Calculated properties

When YAu₅ (P6/mmm, no. 191) is calculated with PBEsol, the volume is 19.8 Å³/atom.
We ran LDA on Co₃Ni₃Pt₂ (Pmmn, no. 59) ((2+2) SL) and found that its volume is 11.3 Å³/atom.
When AgCd2AlSe4 (Cm) is calculated with PBEsol+D3, the volume is 24.7 Å³/atom.
When GaAl₂N₂Sb (P2₁, no. 4) is calculated with PET-OMAD-S (machine-learned potential), the volume is 14.9 Å³/atom.
We ran r2SCAN on Ti₂Mn₃Fe (P6₃/mmc, no. 194) and found that its volume is 13.2 Å³/atom.
We ran r2SCAN on SrCu₂GeSi (I4mm, no. 107) and found that its volume is 17.8 Å³/atom.
When BaMgIrGa₂ (P4/mmm, no. 123) is calculated with r2SCAN, the volume is 23.7 Å³/atom.
We ran BEEF-vdW on KNa₂Ag₃SbP (R3m, no. 160) and found that its volume is 26.4 Å³/atom.
We ran PBEsol on Ca₃Cd₂ (P3̄m1, no. 164) and found that its volume is 31.4 Å³/atom.
When Nb₅Cu₃ (P4/mmm, no. 123) is calculated with BEEF-vdW, the volume is 16.1 Å³/atom.
When Sr₂AgZn₃Sn₄ (P4̄m2, no. 115) is calculated with r2SCAN, the volume is 24.6 Å³/atom.
We ran r2SCAN on CaGeF₆ (R3̄, no. 148) (remark: doubtful: two programs disagree under PBEsol) and found that its volume is 14.3 Å³/atom.
When ScHf₂Fe₉ (R3̄m, no. 166) is calculated with r2SCAN, the volume is 14.1 Å³/atom.
When Mn6CoRu (Cmmm) is calculated with r2SCAN, the volume is 13.5 Å³/atom.
We ran r²SCAN+rVV10 on NaBiO2 (C2/c) and found that its volume is 15.1 Å³/atom. As measured, NaBiO2 (C2/c) has a volume of 15.60 Å³/atom (diffraction).
When Ag₁₈Bi₅AuSe₁₈ (P1, no. 1) is calculated with r²SCAN+rVV10, the volume is 23.1 Å³/atom.